First-principles data

Compound, Symmetry, Case, Theory, Atomic volume [Å^3/atom], observed
wurtzite carborundum, -, under 20 GPa pressure, PBEsol, 9.6, SiC (P63mc) at ambient pressure: volume 10.34 Å³/atom (diffraction)
2H-copper indium oxide, "P63/mmc, No. 194", -, PET-OMAD-S (machine-learned potential), 13.7, CuInO2 (R-3m): volume 13.60 Å³/atom (diffraction)